{"compound": "Pb2ZrTiO6", "space_group": "I4mm", "system": "electrons", "method": "r2SCAN with spin–orbit coupling", "max. power factor/τ (T = 300 K) [×10¹⁰ W/(m K² s)]": 14, "max. power factor/τ (T = 600 K) [×10¹⁰ W/(m K² s)]": 30, "max. power factor/τ (T = 900 K) [×10¹⁰ W/(m K² s)]": 43}
{"compound": "CuLi2Pd2", "space_group": "No. 139", "system": "(0 0 1) face", "method": "DFT-r2SCAN", "surface energy [J/m2]": 0.38}
{"compound": "Mn4Ni15V", "space_group": "No. 123", "method": "DFT-r2SCAN", "heat of formation [eV atom⁻¹]": -0.20}
{"compound": "AuCsF6Zr", "space_group": "No. 5", "method": "PET-MAD-S 1.6 (machine-learned potential)", "lowest zone-centre optic mode frequency (negative when imaginary) [cm^-1]": -159.0}
{"compound": "CsGeSe3Y", "space_group": "No. 11", "method": "r2SCAN+rVV10", "effective hole mass parallel to b [mₑ]": 0.44, "effective hole mass m_h parallel to [101] [mₑ]": 1.1, "hole eff. mass (13° from [10−1]) [mₑ]": 22}
{"compound": "HfSe3Te3Zr2", "space_group": "No. 156", "system": "at p = 3 GPa", "method": "rev-vdW-DF2", "mean atomic volume [A^3/atom]": 25.9}
{"compound": "1T-GeI2", "method": "SCAN0", "computed VBM–CBM gap [eV]": 3.31, "lab value": "band gap = 2.59 eV (optical measurement)"}
{"compound": "AlN3Ti4 MAX phase", "system": "(0001) plane strained biaxially by +2.4%", "method": "DFT-PBEsol", "E_strain [meV/atom]": 17.61, "mean biaxial stress (tension positive) [GPa]": 10.25}
{"compound": "AgCdInS3", "space_group": "No. 8", "system": "(0 1 0) face, d_slab = 8.1 Å", "method": "DFT (LDA)", "computed VBM–CBM gap [eV]": 1.21}
{"compound": "Au6CaLi2Mg3", "space_group": "No. 65", "method": "DFT-PBEsol", "remark": "doubtful: it relaxed to a cell whose proportions differ from the given one's by over 8%", "heat of formation [eV atom⁻¹]": -0.56}
{"compound": "Ca2O6Rb3U", "space_group": "No. 12", "method": "r2SCAN+U", "ΔE_hull [meV/atom]": 0.0, "mass density [g/cm^3]": 5.38}
{"compound": "Ba4Mg", "space_group": "I4/mmm", "method": "DFT-r2SCAN", "volume-normalized absorption cross section of a small nanosphere in water (400–700 nm) [μm²/μm³]": 41, "volume-normalized absorption cross section of a small nanosphere in water (700–1350 nm) [μm²/μm³]": 9.3}
{"compound": "BeSe2Zn", "space_group": "No. 122", "system": "temperature: 300", "method": "Boltzmann equation in r2SCAN", "isotropic average of the lattice thermal conductivity at 300 K at the r2SCAN level [W/m-K]": 17.9, "minimum principal component of κ_ph(300 K) from the BTE at the r²SCAN level [W/m-K]": 17.78, "lattice thermal conductivity anisotropy ratio κ_max/κ_min at 300 K (BTE, r2SCAN)": 1.02, "mean relative phonon linewidth at 300 K (BTE, r2SCAN) [%]": 0.60, "coherence fraction κ_C/(κ_P + κ_C) at 300 K from r2SCAN BTE calculations [%]": 1.00}
{"compound": "AgUBr6", "space_group": "C2", "method": "DFT-HSE06", "computed minimum direct energy gap [eV]": 2.33}
{"compound": "C2I7Y6", "space_group": "No. 12", "method": "r2SCAN+rVV10", "heat of formation [eV atom⁻¹]": -1.30}
{"compound": "Ta3TeS", "space_group": "Cmcm", "method": "SevenNet-0 (machine-learned potential)", "remark": "doubtful: it includes the strain energy of another functional's geometry", "formation energy referenced to the I4/mmm phases of Ta3Te2 and Ta3S2 [meV/atom]": -16.87}
{"compound": "MgO8Zn7", "space_group": "No. 8", "system": "free carriers (electrons)", "method": "HSE06 with spin–orbit coupling", "S at carrier concentration 1e+18 cm⁻³ and T = 600 K [μV K⁻¹]": -415, "S at carrier concentration 1e+19 cm⁻³ and T = 600 K [μV K⁻¹]": -224, "S at carrier concentration 1e+20 cm⁻³ and T = 600 K [μV K⁻¹]": -76}
{"compound": "O12ThV4", "space_group": "No. 142", "method": "DFT-r2SCAN", "shortest V–O bond length [angstrom]": 1.64, "shortest Th–O bond length [angstrom]": 2.39}
{"compound": "O6RhWYb2", "space_group": "No. 12", "method": "r2SCAN+U", "electron occupation of the 5d subshell per ytterbium atom": 1.0, "ytterbium 5d band centre (filled states only, Fermi level at zero) [eV]": -5.28, "electron occupation of the 4f subshell per ytterbium atom": 13.5, "ytterbium 4f band centre (filled states only, Fermi level at zero) [eV]": -1.05, "electron occupation of the 4d subshell per rhodium atom": 7.9, "rhodium 4d band centre (filled states only, Fermi level at zero) [eV]": -1.55}
{"compound": "Re3Zr/ZrO2 stack", "method": "DFT-r2SCAN", "remark": "a learned potential made the glass", "workfunction of the detached gate metal [eV]": 3.570, "unrelaxed work of separation [J/m2]": 3.439}
{"compound": "BiMgO3", "space_group": "No. 148", "method": "DFT-r2SCAN", "computed VBM–CBM gap [eV]": 1.19}
{"compound": "Ni3PdTi4", "space_group": "No. 166", "method": "DFT-r2SCAN", "imaginary part of the interband dielectric function at 0.5 eV": 111, "imaginary part of the interband dielectric function at 0.75 eV": 54, "imaginary part of the interband dielectric function at 1 eV": 31, "imaginary part of the interband dielectric function at 1.25 eV": 23, "imaginary part of the interband dielectric function at 1.5 eV": 16, "imaginary part of the interband dielectric function at 2 eV": 11}
{"compound": "Al9Fe3Mg", "space_group": "No. 12", "method": "DFT-r2SCAN", "3d-projected local density of states at the Fermi level per eV per iron atom": 0.79, "3p-projected local density of states at the Fermi level per eV per aluminum atom": 0.19}
{"compound": "NiBi", "space_group": "Cmcm", "system": "(100) surface, 7.4 Å film", "method": "r2SCAN+rVV10", "density of states within about 0.2 eV of the Fermi energy [states/eV per atom]": 0.753}
{"compound": "B2Ir3Pr", "space_group": "No. 191", "method": "DFT-r2SCAN", "wavelength of the reflectance dip [nm]": 420, "R_min at the reflectivity dip [%]": 43}
{"compound": "Ti8CO3", "space_group": "C2/m", "method": "DFT-r2SCAN", "modulus of rigidity (G) [GPa]": 118, "E [GPa]": 294, "Poisson's ratio": 0.24, "mass density [g/cm^3]": 4.97, "K [GPa]": 189, "universal anisotropy": 0.79}
{"compound": "Tm5Ir2", "space_group": "C2/c", "method": "DFT-r2SCAN", "shortest Tm–Ir bond length [angstrom]": 2.70}
{"compound": "Ca2Mg(NO3)6·12H2O", "space_group": "No. 148", "method": "r2SCAN+rVV10", "magnitude of the Mg quadrupole coupling constant [MHz]": 3.53, "highest Mg NQR frequency [MHz]": 1.06, "principal EFG component V_zz at the N site [×10²¹ V/m²]": 0.43, "(V_xx − V_yy)/V_zz at the N site": 0.84, "magnitude of the N quadrupole coupling constant [MHz]": 0.212, "highest N NQR frequency [MHz]": 0.203}
{"compound": "CdGa2GeAs4", "space_group": "I-42m", "system": "on the lattice of CdGa2SnAs4", "method": "DFT-PBEsol", "lowest zone-centre optic mode frequency (negative when imaginary) [cm^-1]": 61.15}
{"compound": "Cl6PdRe", "space_group": "No. 12", "method": "r2SCAN+rVV10", "CBM effective mass [mₑ]": 2.20}
{"compound": "BaMgO8Si2Sr2", "space_group": "No. 164", "system": "vacancy on the strontium sublattice", "method": "r2SCAN with HSE06 band edges", "remark": "further charges may be stable", "double acceptor level (-/2-) above E_v [eV]": 1.67, "double acceptor level (-/2-) below E_c [eV]": 4.99}
{"compound": "amorphous Ge37Se49Te14", "method": "r2SCAN+rVV10", "remark": "a learned potential made the glass", "average Z*(Ge) [e]": 2.23, "average Z*(Se) [e]": -1.47, "average Z*(Te) [e]": -0.65}